| Formula | Symmetry | System | Functional | Remark | Result | expt. |
|---|---|---|---|---|---|---|
| TiMnNiGa | F-43m | - | r2SCAN meta-GGA | - | E above hull 131 meV per atom; cohesive energy per atom 4.16 eV atom⁻¹; density of states at the Fermi level 1.06 per eV per atom; bare electronic specific heat coefficient γ 10.04 mJ/(mol K²); crystallographic density Dx 7.23 g/cm3 | - |
| Sc5RuPd4 | P4/mmm | - | PBEsol+DMFT | - | linear specific heat coefficient γ 12.45 mJ/(mol K²) | - |
| NbCo3 | I4/mmm | at 4.5 GPa | PBEsol+DMFT | - | linear specific heat coefficient γ 25.648 mJ/(mol K²) | - |
| NbMoSeTe3 | P3m1 | -1.5% isotropic strain within the (0001) plane | PBEsol+DMFT | - | linear specific heat coefficient γ 11.010 mJ/(mol K²) | - |
| CuNb2S5O | P1 | +1.5% strain applied along the [010] axis | PBEsol+DMFT | - | linear specific heat coefficient γ 6.300 mJ/(mol K²) | - |
| ordered Mo0.5W0.5Pt4 | P4/m | - | PBEsol+DMFT | - | linear specific heat coefficient γ 10.860 mJ/(mol K²) | - |
| FeCr2S4 | C2/m | -1.6% isotropic strain within the (001) plane | PBEsol+DMFT | - | linear specific heat coefficient γ 17.416 mJ/(mol K²) | - |
| Sr2Pd3In | P6_3/mmc | - | r2SCAN meta-GGA | - | E above hull 45 meV per atom; cohesive energy per atom 3.70 eV atom⁻¹; density of states at the Fermi level 0.49 per eV per atom; bare electronic specific heat coefficient γ 6.90 mJ/(mol K²); crystallographic density Dx 7.70 g/cm3 | - |
| YAlTeO6 | P312 | - | a learned potential, quasi-harmonic to first order, at constant pressure, without any electrons' part, on a structure that the potential relaxed and DFT didn't | - | heat capacity at constant pressure at 300 K by a learned potential 156.6 J/(mol K) | - |
| ScTiIrCu | F-43m | - | r2SCAN meta-GGA | - | E above hull 67 meV per atom; cohesive energy per atom 5.54 eV atom⁻¹; density of states at the Fermi level 0.89 per eV per atom; bare electronic specific heat coefficient γ 8.44 mJ/(mol K²); crystallographic density Dx 9.26 g/cm3; formation enthalpy with spin-orbit coupling -0.609 eV atom⁻¹ | - |
| Pd5In3 with Bi on 5 of 12 In sites | - | - | r2SCAN meta-GGA | it fails the test of stability | ΔV/V on formation from the elements -14.00 %; ΔfH -0.4248 eV/atom; energy above the convex hull of competing phases 0.0588 eV/atom | - |
| Sc3CoIn2 | P4/mmm | at 5 GPa | PBEsol+DMFT | - | linear specific heat coefficient γ 13.590 mJ/(mol K²) | - |
| YNiSi2 | Amm2 | - | PBEsol+DMFT | - | linear specific heat coefficient γ 5.308 mJ/(mol K²) | - |
| BaLaMnSe4 | Cmcm | - | r²SCAN+rVV10 | - | E above hull 112 meV per atom; cohesive energy per atom 4.69 eV atom⁻¹; density of states at the Fermi level 0.15 per eV per atom; bare electronic specific heat coefficient γ 2.52 mJ/(mol K²); crystallographic density Dx 5.74 g/cm3 | - |
| Sc7Fe2Se2 | Imm2 | - | r2SCAN meta-GGA | - | E above hull 35 meV per atom; cohesive energy per atom 4.55 eV atom⁻¹; density of states at the Fermi level 0.40 per eV per atom; bare electronic specific heat coefficient γ 10.3 mJ/(mol K²); crystallographic density Dx 4.41 g/cm3 | - |
| LiEr4Ge4 | Pnma | - | r²SCAN, harmonic, at constant volume | - | harmonic phonon specific heat Cph at 298 K using the r2SCAN functional 213.3 J/(mol K) | - |
| Ir | R-3m | - | r2SCAN meta-GGA | - | lowest zone-center optical phonon frequency (negative if imaginary) 100.1 cm⁻¹; αV/3 (300 K) 6.682 ppm/K; in-plane (⊥ c) coefficient of linear thermal expansion at room temperature 6.457 ppm/K; linear thermal expansivity along c at room temperature 7.133 ppm/K; Grüneisen parameter at room temperature 2.635; Cp at room temperature 25.11 J/(mol K) | Ir (Fm-3m): linear thermal expansion coefficient 6.8 10⁻⁶/K (approximate design value), linear thermal expansion coefficient 6.4 10⁻⁶/K (298 K), linear thermal expansion coefficient 6.8 10⁻⁶/K (293 K), Grüneisen parameter 2.39; Ir (fcc, Fm-3m): heat capacity 25.1 J/(mol K) (298.15 K) |
| chalcopyrite AgAlSe2 | I-42d | - | PET-OMAD-S (machine-learned potential) | - | αV/3 (300 K) 7.103 ppm/K; Grüneisen parameter at room temperature 0.786; Cp at room temperature 93.16 J/(mol K); 298.15 K entropy 153.40 J/(mol K) | - |
| La3Se2S | Immm | - | r²SCAN+rVV10 | - | E above hull 9 meV per atom; cohesive energy per atom 5.86 eV atom⁻¹; density of states at the Fermi level 0.58 per eV per atom; bare electronic specific heat coefficient γ 8.28 mJ/(mol K²); crystallographic density Dx 6.19 g/cm3 | - |
| TiAu4In | Pmmm | - | r2SCAN meta-GGA | - | E above hull 60 meV per atom; cohesive energy per atom 3.74 eV atom⁻¹; density of states at the Fermi level 0.45 per eV per atom; bare electronic specific heat coefficient γ 6.36 mJ/(mol K²); crystallographic density Dx 14.69 g/cm3; formation enthalpy with spin-orbit coupling -0.298 eV atom⁻¹ | - |
| Ba2FeTiO6 | P3m1 | - | r²SCAN+U | - | E above hull 32 meV per atom; density of states at the Fermi level 0.17 per eV per atom; bare electronic specific heat coefficient γ 4.0 mJ/(mol K²); crystallographic density Dx 6.01 g/cm3 | - |
| Ti4V2Ge3C3 | C2/c | - | r2SCAN meta-GGA | - | E above hull 5 meV per atom; cohesive energy per atom 5.99 eV atom⁻¹; density of states at the Fermi level 0.48 per eV per atom; bare electronic specific heat coefficient γ 13.4 mJ/(mol K²); crystallographic density Dx 5.97 g/cm3 | - |
| CaCu3V4O12 | R-3 | - | r²SCAN+U | - | E above hull 14 meV per atom; density of states at the Fermi level 0.06 per eV per atom; bare electronic specific heat coefficient γ 2.6 mJ/(mol K²); crystallographic density Dx 5.37 g/cm3 | - |
| CeRu2Ge2 | I4/mmm | - | r2SCAN meta-GGA | - | E above hull 0.0 meV per atom; cohesive energy per atom 5.58 eV atom⁻¹; density of states at the Fermi level 0.58 per eV per atom; bare electronic specific heat coefficient γ 6.80 mJ/(mol K²); crystallographic density Dx 8.87 g/cm3 | Sommerfeld coefficient 20 mJ/(mol K²) |